[r²SCAN+U] CuPtO4 (P2_1/c): heat of formation = -0.5 eV/atom
[HSE06] L12 TaIr3 (Pm-3m), Sc substituting for Ta, 1 in 8: density of states N(E) averaged over approximately E_F ± 0.4 eV = 0.256 states/eV per atom
[r²SCAN+rVV10] La2InBi (Cmcm): shear elastic modulus = 26.2 GPa, Young modulus = 67.0 GPa, Poisson ratio = 0.28, density = 7.14 g/cm3, bulk modulus under hydrostatic loading = 50.0 GPa, universal anisotropy = 1.2
[r²SCAN+rVV10] Sc7Ni2Te2 (Imm2): shear elastic modulus = 40 GPa, Young modulus = 104 GPa
[r2SCAN] ZrTaFe (Amm2): DOS at E_F with SOC = 0.73 per eV per atom, cohesive energy per atom with spin-orbit coupling (SOC) = 5.94 eV/atom
[r2SCAN] Ti2NbMo (F-43m): Ti 3d electron count per atom (filled states) = 2.8, mean energy of the filled titanium 3d states measured from the Fermi level = -1.36 eV, Nb 4d electron count per atom (filled states) = 4.4, mean energy of the filled niobium 4d states measured from the Fermi level = -1.76 eV, Mo 4d electron count per atom (filled states) = 5.4, mean energy of the filled molybdenum 4d states measured from the Fermi level = -1.77 eV
[r²SCAN + spin-orbit coupling] Y2CoNiZn (Imm2): magnetocrystalline anisotropy coefficient = 0.15 MJ/m³
[PBEsol] Cd2Zn3S3Se2 (Imm2), +3% biaxial strain in the (010) plane, other dimensions held (remark: without LO-TO splitting): top zone-centre optical mode = 285 cm⁻¹
[SOGGA] Ta3CrAl2C2 (P3m1), +3% biaxial strain in the (0001) plane: density of states N(E) averaged over approximately E_F ± 0.2 eV = 0.445 states/eV per atom, elastic strain energy = 25.62 meV atom⁻¹, mean in-plane stress (negative in compression) = 9.407 GPa
[r2SCAN] ZnTiAs2O6 (Pm): electric field gradient V_zz at Zn = 7.66 ×10²¹ V/m², Zn quadrupolar asymmetry parameter η_Q = 0.11, magnitude of the Zn quadrupole coupling constant = 22.6 MHz, highest-frequency Zn NQR line = 6.77 MHz, electric field gradient V_zz at Ti = 5.64 ×10²¹ V/m², Ti quadrupolar asymmetry parameter η_Q = 0.54
[r²SCAN + spin-orbit coupling] Rb5SbO4F2 (Amm2): SOC-induced valence-band spin splitting = 0.00 meV, SOC-induced conduction-band spin splitting = 0.00 meV
[r2SCAN] HfTiCu (P4/mmm): second-order elastic constant C11 = 211 GPa, second-order elastic constant C12 = 74.7 GPa, second-order elastic constant C13 = 105 GPa, second-order elastic constant C33 = 171 GPa, second-order elastic constant C44 = 76.8 GPa, second-order elastic constant C66 = 50.8 GPa
[r2SCAN] Pd2Au5In (Pbam): maximum ρλ over the transport axes = 20.4 ×10⁻¹⁶ Ω m²
[r²SCAN+rVV10] Nb2PdSn (Fm-3m): mean atomic volume = 18 Å^3/atom
[r²SCAN+rVV10] Cmcm FeAl6(100) on F-43m YNiSb(110) (remark: this method failed a lab check: work of separation): work of separation per unit area = 2.48 J/m^2
[r²SCAN+rVV10] non-crystalline MgO-Al2O3-SiO2 (molar ratio 45:18.3:36.7) (remark: a learned potential made the glass; this method failed its lab check; its conductivities tend to be low): AF thermal conductivity at room temperature = 1.18 W m⁻¹ K⁻¹, thermal diffusivity D at room temperature = 0.517 mm²/s
[r2SCAN] ZnCN2 (R-3m): calculated VBM–CBM gap = 2.5 eV; vs measured: ZnCN2 (I-42d): band gap = 4.32 eV (indirect gap)
[r2SCAN] BaMg4Ag2 (P42/mnm): shear elastic modulus = 17.1 GPa, Young modulus = 45.0 GPa, Poisson ratio = 0.31, density = 4.29 g/cm3, bulk modulus under hydrostatic loading = 40.0 GPa, universal anisotropy = 1.5
[r²SCAN + spin-orbit coupling] SrPd3O4 (Pm-3n) (remark: The undoped crystal's own electrons and holes change the coefficient by 10 μV/K or more up to 10²⁰ per cm³ at 300 K, up to 10²¹ at 600 K and up to 10²¹ at 900 K, and the second set's often at heavier doping and lower temperature too. Those values, of which some even have their sign reversed, hang on the overlap, and on giving electrons and holes the same relaxation time. r2SCAN can close a real gap): σ/τ (undoped, 300 K) = 13 ×10¹⁸ per Ω m s, σ/τ (undoped, 600 K) = 24 ×10¹⁸ per Ω m s, σ/τ (undoped, 900 K) = 34 ×10¹⁸ per Ω m s
[r²SCAN+rVV10] Rb3U3GeSe8 (R-3m): magnitude of the U spin magnetic moment with spin-orbit coupling = 2.10 Bohr magnetons, total spin moment M_spin with spin–orbit coupling (SOC) = 6.67 μB per formula unit
[r2SCAN] LaMg2Zn2Sn2 (R-3m): electric field gradient V_zz at La = -0.82 ×10²¹ V/m², La quadrupolar asymmetry parameter η_Q = 0.00, magnitude of the La quadrupole coupling constant = 4.08 MHz, highest-frequency La NQR line = 0.875 MHz, electric field gradient V_zz at Mg = -0.38 ×10²¹ V/m², Mg quadrupolar asymmetry parameter η_Q = 0.00
[r2SCAN] ZnMn10N8 (C2/m): mean atomic volume = 10 Å^3/atom
[r2SCAN] ScRhZn (Cmcm): ħω_p (intraband, unscreened) = 4.70 eV, lowest unscreened intraband plasma energy over electric-field directions = 3.86 eV, lowest bulk plasmon energy = 13.08 eV, −Re(ε)/Im(ε) at a wavelength of 633 nm = 0.05, percentage of solar radiation absorbed by an opaque slab = 41 %, visible light transmittance of a 10 nm film = 31 %
[r2SCAN] Na3Sc3GeO8 (R-3m): m_e* in the ab plane = 0.44 m_e, electron effective mass along [001] = 1.4 m_e
[r²SCAN+rVV10] C28H26N4NiO10 (P-1): electron effective mass at 3° from the c axis = 4.6 m_e, electron effective mass along a direction 21° from [11−1] = 19 m_e
[r2SCAN] BaIr5Si3 (Cmcm): Ba 5p electron count per atom (filled states) = 6.0, mean energy of the filled barium 5p states measured from the Fermi level = -12.77 eV, Ir 5d electron count per atom (filled states) = 8.1, mean energy of the filled iridium 5d states measured from the Fermi level = -3.15 eV, Si 3p electron count per atom (filled states) = 2.9, mean energy of the filled silicon 3p states measured from the Fermi level = -4.32 eV
[r2SCAN] DyPd2Ga (Pnma): plasma frequency ω_p = 3.55 eV, r.m.s. Fermi speed = 4.03 ×10⁵ m/s, figure of merit ρ_0λ = 17.1 ×10⁻¹⁶ Ω m², smallest principal plasma frequency = 2.94 eV, maximum plasma energy ħω_p = 4.34 eV, ρλ product along the best axis = 11.9 ×10⁻¹⁶ Ω m²
[r2SCAN] NiAu3 (I4/mmm): heat of formation = 0.1 eV/atom
[r²SCAN+rVV10] C11H10Cl2CuIN2S2 (P-1): rate of change of the band gap with pressure = -43.2 meV/GPa, calculated dE_g/d ln V = 0.48 eV, calculated dE_g^dir/d ln V = 0.44 eV, bulk modulus under hydrostatic loading = 11.2 GPa
[r²SCAN+rVV10 with HSE06 band edges] t-Se, Br_Se: (+/0) charge transition level above the VBM = 0.60 eV, (+/0) charge transition level below the CBM = 0.97 eV, (0/-) charge transition level above the VBM = 0.81 eV, (0/-) charge transition level below the CBM = 0.76 eV
[r2SCAN] Cu2NiSn (P4/mmm): lowest zone-centre optic mode frequency (negative when imaginary) = 122.5 cm⁻¹
[r²SCAN+U] CaFeP4O12 (C2/c): average Bader volume per Ca atom = 11.8 Å3, average Bader volume per Fe atom = 9.6 Å3, average Bader volume per P atom = 2.9 Å3, average Bader volume per O atom = 16.4 Å3